Calculations on BaCu2HfS4 (space group No. 23) (uniaxial strain ∥ [100]: +2.4%, transverse dimensions constant) with DFT-r2SCAN yield a calculated minimum vertical band gap of 1.782 eV.

Calculations on Au3AsSe3 (space group R3c) (on the lattice of Ag3AsSe3) with DFT-r2SCAN yield a calculated minimum vertical band gap of 1.563 eV.

Calculations on Rb2AgAuCl5F (space group Fmm2) (on the lattice of Cs2AgAuCl5F) with DFT-PBEsol yield a calculated minimum vertical band gap of 0.596 eV.

Calculations on the ordered Rb0.2Na0.8I (100) surface (space group No. 12) (t_film = 13.4 Å) with DFT-HSE06 yield a calculated minimum vertical band gap of 4.210 eV.

With DFT-HSE06, we obtain for 2H delafossite cuprous aluminate ((10-10) plane strained biaxially by +1.6%) a calculated minimum vertical band gap of 3.944 eV, a ΔE vs. the undeformed cell of 7.454 meV per atom and a ⟨σ∥⟩ (tension positive) of 7.266 GPa.

With PBE0, we obtain for BSi2As (space group I-42d) (+1.5% biaxial strain in the (001) plane) a calculated minimum vertical band gap of 1.267 eV.

Calculations on BeCdO2 (space group No. 31) with DFT-HSE06 yield a calculated minimum vertical band gap of 2.800 eV.

Calculations on BaPb3S4 (space group No. 65) (uniaxial strain ∥ [010]: +1.6%) with DFT-HSE06 yield a calculated minimum vertical band gap of 1.423 eV.

Calculations on α-bismuth(III) telluride (uniaxial strain ∥ [1-100]: -1.2%) with HSE06+D3 yield a calculated minimum vertical band gap of 0.903 eV, a ΔE vs. the undeformed cell of 0.267 meV per atom and a uniaxial stress (tension positive) of -0.581 GPa. In experiments on unstrained Bi2Te3 (R-3m), the smallest direct gap is 0.18 eV.

Calculations on Cd4Mg3S2Se5 (space group No. 160) ((11-20) plane strained biaxially by -1.2%) with DFT-HSE06 yield a calculated minimum vertical band gap of 1.262 eV, a ΔE vs. the undeformed cell of 2.826 meV per atom and a ⟨σ∥⟩ (tension positive) of -1.673 GPa.

Calculations on Ba3ZrTi2O9 (space group No. 38) (at a pressure of 12 GPa) with r2SCAN-L yield a calculated minimum vertical band gap of 2.427 eV.

Calculations on ordered In0.8Al0.2Sb (space group No. 82) with DD-r2SCANH yield a calculated minimum vertical band gap of 0.696 eV.

With TPSS, we obtain for CaPb2SnTe4 (space group P4/mmm) (+1.2% biaxial strain in the (001) plane) a calculated minimum vertical band gap of 1.013 eV.

Calculations on Cd5Zn2Se3Te4 (space group No. 160) (under +1.12% shear between [1-100] and [11-20]) with DFT-PBEsol (remark: doubtful: the gap is so narrow that the bands may be crossed or inverted) yield a calculated minimum vertical band gap of 0.140 eV.

With DFT-HSE06, we obtain for the Na2AgAuTe2 (11-20) surface (space group No. 187) (t_film = 7.0 Å) a calculated minimum vertical band gap of 2.268 eV.

With SCAN+rVV10, we obtain for cubic KTO a calculated minimum vertical band gap of 3.191 eV. In experiments on it, the smallest direct gap is 4.15 eV (295 K, spectroscopic ellipsometry).

With HSEsol, we obtain for BeZn2Te3 (space group P3m1) (at 1 GPa) a calculated minimum vertical band gap of 2.824 eV.

Calculations on h-boron nitride (under +3.6% shear between [11-20] and [0001]) with GW (G0W0@r2SCAN) (remark: doubtful: the step to a band edge, which was taken from another method's bands, may not hold here) yield a calculated minimum vertical band gap of 6.489 eV. Measurements on BN (hexagonal (h-BN), P63/mmc) find a smallest direct gap of 6.45 eV (film, doped, 300 K, photocurrent excitation spectroscopy).

Calculations on GaAl2P3 (space group No. 119) (ε_biax = +2% in the (001) plane, all other strains zero) with DD-r2SCANH yield a calculated minimum vertical band gap of 2.562 eV.

With r2SCAN+D3(BJ), we obtain for C10H12O8 (space group No. 2) a calculated minimum vertical band gap of 3.313 eV.

With DFT-PBEsol, we obtain for the RbKCdO2 (100) surface (space group No. 107) (t_film = 8.0 Å) a calculated minimum vertical band gap of 1.361 eV.

Calculations on the (11-20) surface of Al4AsSb3 (space group P3m1) (4.3 Å film) with HSEsol yield a calculated minimum vertical band gap of 2.309 eV.

With DFT-HSE06, we obtain for Al7As5Sb2 (space group No. 160) a calculated minimum vertical band gap of 1.352 eV.

Calculations on rock-salt BaO (space group Fm-3m) (+4.5% shear strain between [001] and [110]) with DFT-HSE06 yield a calculated minimum vertical band gap of 3.326 eV, a ΔE vs. the undeformed cell of 4.822 meV per atom and a shearing stress of 1.675 GPa. When unstrained BaO (NaCl type, Fm-3m) is measured, the smallest direct gap is 3.98 eV (single crystal, 2 K, direct gap at X point).